DFT results

PET-OMAD-S (machine-learned potential) predicts that Ti2CuAl [P4/mmm, No. 123] has a lowest zone-center optical phonon frequency (negative if imaginary) of 152.2 cm-1.
DFT (r2SCAN) gives Sc3Ni9In4 [Pm-3m, No. 221] a bulk elastic modulus of 138 GPa.
r2SCAN+D3(BJ) predicts that HgZnSe2 [P6_3mc, No. 186] has a shear modulus (VRH average) of 19.30 GPa, an isotropic Young's modulus in the Voigt–Reuss–Hill (VRH) scheme of 52.13 GPa, a stiffness matrix element C11 of 80.47 GPa, a stiffness matrix element C12 of 45.33 GPa and a stiffness matrix element C13 of 42.00 GPa.
hybrid DFT (HSE06) predicts that KGa5Sn8O16 [I-4, No. 82] has a calculated minimum direct band gap of 3.27 eV.
DFT (r2SCAN) gives Li11BiO8 [Cm, No. 8] (NSP calculation) a calculated band gap of 2.0 eV.
r2SCAN+rVV10 gives Cs2ZnOs(CN)6 [Fm-3m, No. 225] a net magnetization of 0.0 μB per atom.
r2SCAN+rVV10 predicts that Ca5Zn3Ga3 [Amm2] has an E_form of -0.4 eV atom⁻¹.
VASP (PBE) predicts that Zn incorporated into Al9Ga27N36 has a defect level above the VBM of 0.3525 eV, a log₁₀ of the hole capture coefficient C_p of -6.46 cm³/s, a deep-level transient spectroscopy (DLTS) peak temperature of 171 K and a C_n,rad of 2.50 10⁻¹³ cm³/s.
DFT (r2SCAN) gives SrAuGe3 [I4mm, No. 107] a density of 7.69 g/cm3, a formation energy ΔE_cp relative to the most competing phases of 47 meV per atom, a cohesion energy of 3.78 eV atom⁻¹ and a N(E_F) of 0.25 per eV per atom.
r2SCAN+rVV10 gives NaNbS3 [R3c] a calculated band gap of 1.1 eV.
DFT (r2SCAN) gives W4Ir [I4/m, No. 87] a calculated band gap of 0.0 eV.
revPBE+SOC gives Pd [Fm-3m] (+1% biaxial strain in the (001) plane) a density of states N(E) averaged over approximately E_F ± 0.2 eV of 2.048 states/eV per atom and an average Fermi velocity of 2.898 10⁵ m/s.
LAK predicts that ZrTaC2 [P4/mmm, No. 123] (remark: doubtful) has a density of states N(E) averaged over approximately E_F ± 0.4 eV of 0.257 states/eV per atom.
Measurements on unstrained BP (F-43m) find a volume of 11.68 Å³/atom (diffraction). DFT (LDA) gives cubic BP (under uniaxial strain of -0.5% in the [111] direction) a volume of 11 Å3/atom.
r2SCAN+rVV10 gives Mg3As2 [I-42d, No. 122] a net magnetization of 0.0 μB per atom.
DFT-PBE gives Cu4FeS5 [Imm2, No. 44] a density of 4.39 g/cm3, a formation energy ΔE_cp relative to the most competing phases of 27 meV per atom, a cohesion energy of 3.69 eV atom⁻¹ and a N(E_F) of 0.77 per eV per atom.
DFT (r2SCAN) predicts that CeZnAsN [P4/nmm, No. 129] has a net magnetization of 0.0 μB per atom.
DFT-PBEsol predicts that KAgH2S2 [P-4m2] (at 8 GPa) has a calculated band gap of 0.3 eV.
DFT-PBEsol predicts that Ag3Sn [Pm-3m, No. 221] (remark: doubtful) has a density of states N(E) averaged over approximately E_F ± 0.2 eV of 0.287 states/eV per atom.
DFT (r2SCAN) predicts that Sr4MgRe2O12 [R-3m, No. 166] (remark: without LO-TO splitting) has a highest phonon wavenumber at q = 0 (without LO–TO splitting) of 869 cm-1.
DFT (r2SCAN) gives VRh3Ir4 [P4/mmm, No. 123] a net magnetization of 0.0 μB per atom.
Measurements on BeS (F-43m) find a = 4.865 Å (sphalerite, 298 K) and a density of 2.36 g/cm³ (cubic, 298 K). DFT-PBEsol gives B3 BeS a unit-cell parameter a of 4.851 angstrom, a density of 2.390 g/cm3, a mean nearest-neighbour (NN) spacing of 2.100 angstrom, a smallest first-neighbour distance of beryllium of 2.100 angstrom and a longest Be–X distance (X = first-shell neighbor) of 2.100 angstrom.
DFT (r2SCAN) gives AcMgSi [P63/mmc] a maximum local magnetic moment of 0.19 Bohr magnetons, a saturation magnetization of 0.10 T and a magnitude of the spin polarisation P at the Fermi energy of 22 %.
r2SCAN+rVV10 predicts that Ba6N3HBr2 [P-3m1, No. 164] has a volume of 27 Å3/atom.
DFT (r2SCAN) gives Sc4(SO3)(SO4)5 [P1, No. 1] an E_form of -2.2 eV atom⁻¹.
hybrid DFT (HSE06) predicts that Sc4N2S3 [C2/m] has a calculated band gap of 2.4 eV.
DFT (r2SCAN) predicts that Cs2Te·3H2O [P3m1, No. 156] has a net magnetization of 0.0 μB per atom.
DFT (r2SCAN) predicts that Cd2ZnTeO6 [P2_1/c, No. 14] has a conduction-band effective mass of 0.23 m₀.
WC gives HfMoCO [P3m1, No. 156] a calculated band gap of 0.0 eV.
HSE06+D3 predicts that PbBi6Te10 [R-3m, No. 166] has a net magnetization of 0.0 μB per atom.
DFT (r2SCAN) predicts that Sr2Ca4N3Cl3 [P-3m1] has a volume of 20 Å3/atom.
RPBE gives B2 RuTi a density of states N(E) averaged over approximately E_F ± 0.2 eV of 0.256 states/eV per atom, an average Fermi velocity of 6.906 10⁵ m/s, an orientationally averaged unscreened plasma frequency of 4.562 eV and a product of resistivity and electron mean free path, averaged over directions of 16.28 10⁻¹⁶ Ω m².